Experimental results

| compound | cell volume V, experimental |
|---|---|
| Sb8Pb7S19 (C2/c, 136 atoms per cell, diffraction) | 3464 Å³, or 25.47 Å³ per atom |